Simulation summary

## YNiCuAl in R3m
r²SCAN results
unscreened free-carrier plasma energy ħω_p: 5.52 eV
minimum Drude plasma frequency over polarization directions: 4.26 eV
lowest-energy plasmon: 13.84 eV
plasmonic figure of merit −ε′/ε″ at 633 nm: 0.36
total solar absorptance of an opaque surface: 35 %
T_vis of a 10 nm film: 32 %

## Pt₉Sn₂Bi in P4/mmm
r²SCAN results
unscreened free-carrier plasma energy ħω_p: 2.57 eV
minimum Drude plasma frequency over polarization directions: 2.07 eV
lowest-energy plasmon: 21.82 eV
total solar absorptance of an opaque surface: 44 %
T_vis of a 10 nm film: 11 %
width of the energy range where the principal components of Re ε differ in sign: 0.00 eV

## PuRh3 in Pm-3m
r²SCAN results
unscreened free-carrier plasma energy ħω_p: 5.58 eV
minimum Drude plasma frequency over polarization directions: 5.30 eV
lowest-energy plasmon: 11.20 eV
plasmonic figure of merit −ε′/ε″ at 633 nm: 0.20
total solar absorptance of an opaque surface: 36 %
T_vis of a 10 nm film: 17 %

## La₂Pt₆GeB in I4mm
r²SCAN results
unscreened free-carrier plasma energy ħω_p: 3.81 eV
minimum Drude plasma frequency over polarization directions: 3.23 eV
lowest-energy plasmon: 12.83 eV
plasmonic figure of merit −ε′/ε″ at 633 nm: 0.22
total solar absorptance of an opaque surface: 42 %
T_vis of a 10 nm film: 22 %

## Ba₂Au₄Ge₅ in Fmmm
r²SCAN results
unscreened free-carrier plasma energy ħω_p: 3.78 eV
minimum Drude plasma frequency over polarization directions: 3.10 eV
lowest-energy plasmon: 12.07 eV
plasmonic figure of merit −ε′/ε″ at 633 nm: 0.52
total solar absorptance of an opaque surface: 36 %
T_vis of a 10 nm film: 31 %

## Ti₂Rh₃Ir₃ in Pmmm
r²SCAN results
unscreened free-carrier plasma energy ħω_p: 5.87 eV
minimum Drude plasma frequency over polarization directions: 5.67 eV
lowest-energy plasmon: 12.01 eV
total solar absorptance of an opaque surface: 35 %
T_vis of a 10 nm film: 8 %
width of the energy range where the principal components of Re ε differ in sign: 0.00 eV

## Cu₄AgZn₈ in I4/mmm
r²SCAN results
unscreened free-carrier plasma energy ħω_p: 5.72 eV
minimum Drude plasma frequency over polarization directions: 5.59 eV
lowest-energy plasmon: 12.54 eV
plasmonic figure of merit −ε′/ε″ at 633 nm: 0.79
total solar absorptance of an opaque surface: 25 %
T_vis of a 10 nm film: 15 %

## YRuGe₂ in Immm
r²SCAN results
unscreened free-carrier plasma energy ħω_p: 3.36 eV
minimum Drude plasma frequency over polarization directions: 2.17 eV
lowest-energy plasmon: 17.52 eV
total solar absorptance of an opaque surface: 48 %
T_vis of a 10 nm film: 33 %
width of the energy range where the principal components of Re ε differ in sign: 0.00 eV

## Ti₁₀Ga₃As₃ in P6̄2m
r²SCAN results
unscreened free-carrier plasma energy ħω_p: 2.25 eV
minimum Drude plasma frequency over polarization directions: 1.90 eV
lowest-energy plasmon: 18.26 eV
total solar absorptance of an opaque surface: 45 %
T_vis of a 10 nm film: 23 %
width of the energy range where the principal components of Re ε differ in sign: 0.00 eV

## SrZnP in Pnma
r²SCAN results
unscreened free-carrier plasma energy ħω_p: 2.28 eV
minimum Drude plasma frequency over polarization directions: 1.26 eV
lowest-energy plasmon: 13.00 eV
total solar absorptance of an opaque surface: 68 %
T_vis of a 10 nm film: 58 %
width of the energy range where the principal components of Re ε differ in sign: 0.00 eV

## ScTaCo4 in F-43m
r²SCAN results
unscreened free-carrier plasma energy ħω_p: 3.07 eV
lowest-energy plasmon: 16.28 eV
plasmonic figure of merit −ε′/ε″ at 633 nm: 0.08
total solar absorptance of an opaque surface: 37 %
T_vis of a 10 nm film: 15 %
avg. Im ε_inter for λ from 800 to 2500 nm: 52

## Nb5Rh4Pd in P4/mmm
r²SCAN results
unscreened free-carrier plasma energy ħω_p: 6.43 eV
minimum Drude plasma frequency over polarization directions: 5.46 eV
lowest-energy plasmon: 10.06 eV
plasmonic figure of merit −ε′/ε″ at 633 nm: 0.10
total solar absorptance of an opaque surface: 33 %
T_vis of a 10 nm film: 14 %

## LaCu₂GaGe in P4/nmm
r²SCAN results
unscreened free-carrier plasma energy ħω_p: 5.02 eV
minimum Drude plasma frequency over polarization directions: 4.48 eV
lowest-energy plasmon: 14.05 eV
plasmonic figure of merit −ε′/ε″ at 633 nm: 0.10
total solar absorptance of an opaque surface: 42 %
T_vis of a 10 nm film: 33 %

## body-centered cubic V
r²SCAN results
unscreened free-carrier plasma energy ħω_p: 8.19 eV
lowest-energy plasmon: 6.89 eV
total solar absorptance of an opaque surface: 37 %
T_vis of a 10 nm film: 19 %
avg. Im ε_inter for λ from 800 to 2500 nm: 8.2
experiment: plasma energy = 5.16 eV (Drude fit by eye to infrared optical constants)

## SrPd₆In₆ in Immm
r²SCAN results
unscreened free-carrier plasma energy ħω_p: 4.25 eV
minimum Drude plasma frequency over polarization directions: 3.24 eV
lowest-energy plasmon: 11.87 eV
plasmonic figure of merit −ε′/ε″ at 633 nm: 0.40
total solar absorptance of an opaque surface: 34 %
T_vis of a 10 nm film: 28 %

## Sr₄Pd₃Au in Pmm2
r²SCAN results
unscreened free-carrier plasma energy ħω_p: 3.31 eV
minimum Drude plasma frequency over polarization directions: 3.08 eV
lowest-energy plasmon: 6.27 eV
plasmonic figure of merit −ε′/ε″ at 633 nm: 0.10
total solar absorptance of an opaque surface: 50 %
T_vis of a 10 nm film: 38 %

## Sr6Sb3O2 in I4/mmm
r2SCAN+rVV10 results
unscreened free-carrier plasma energy ħω_p: 1.85 eV
minimum Drude plasma frequency over polarization directions: 1.12 eV
lowest-energy plasmon: 1.17 eV
photon-energy span of the clear window above the plasmon: 1.07 eV
total solar absorptance of an opaque surface: 75 %
T_vis of a 10 nm film: 82 %

## Zr6AgAs2 in P-62m
r²SCAN results
unscreened free-carrier plasma energy ħω_p: 3.08 eV
minimum Drude plasma frequency over polarization directions: 2.19 eV
lowest-energy plasmon: 17.09 eV
total solar absorptance of an opaque surface: 44 %
T_vis of a 10 nm film: 22 %
width of the energy range where the principal components of Re ε differ in sign: 0.00 eV

## La2PdCu3Al4 in P-4m2
r²SCAN results
unscreened free-carrier plasma energy ħω_p: 4.38 eV
minimum Drude plasma frequency over polarization directions: 3.59 eV
lowest-energy plasmon: 13.05 eV
plasmonic figure of merit −ε′/ε″ at 633 nm: 0.47
total solar absorptance of an opaque surface: 36 %
T_vis of a 10 nm film: 34 %

## BaAu₄Sn₁₂ in Im3̄
r²SCAN results
unscreened free-carrier plasma energy ħω_p: 3.08 eV
lowest-energy plasmon: 12.43 eV
plasmonic figure of merit −ε′/ε″ at 633 nm: 0.32
total solar absorptance of an opaque surface: 34 %
T_vis of a 10 nm film: 15 %
avg. Im ε_inter for λ from 800 to 2500 nm: 52

## Ti₄C₂SbS in P6̄m2
r²SCAN results
unscreened free-carrier plasma energy ħω_p: 3.90 eV
minimum Drude plasma frequency over polarization directions: 2.63 eV
lowest-energy plasmon: 7.16 eV
plasmonic figure of merit −ε′/ε″ at 633 nm: 0.17
total solar absorptance of an opaque surface: 44 %
T_vis of a 10 nm film: 32 %

## CaPtGe₂Si in I4mm
r²SCAN results
unscreened free-carrier plasma energy ħω_p: 5.06 eV
minimum Drude plasma frequency over polarization directions: 4.63 eV
lowest-energy plasmon: 16.03 eV
plasmonic figure of merit −ε′/ε″ at 633 nm: 0.21
total solar absorptance of an opaque surface: 41 %
T_vis of a 10 nm film: 33 %

## Nb₃NiC in Cmcm
r²SCAN results
unscreened free-carrier plasma energy ħω_p: 3.28 eV
minimum Drude plasma frequency over polarization directions: 2.55 eV
lowest-energy plasmon: 19.90 eV
plasmonic figure of merit −ε′/ε″ at 633 nm: 0.12
total solar absorptance of an opaque surface: 41 %
T_vis of a 10 nm film: 23 %

## Ca4HgCdPb2 in R-3m
r²SCAN results
unscreened free-carrier plasma energy ħω_p: 1.53 eV
lowest-energy plasmon: 9.39 eV
plasmonic figure of merit −ε′/ε″ at 633 nm: 1.0
total solar absorptance of an opaque surface: 32 %
T_vis of a 10 nm film: 38 %
width of the energy range where the principal components of Re ε differ in sign: 0.00 eV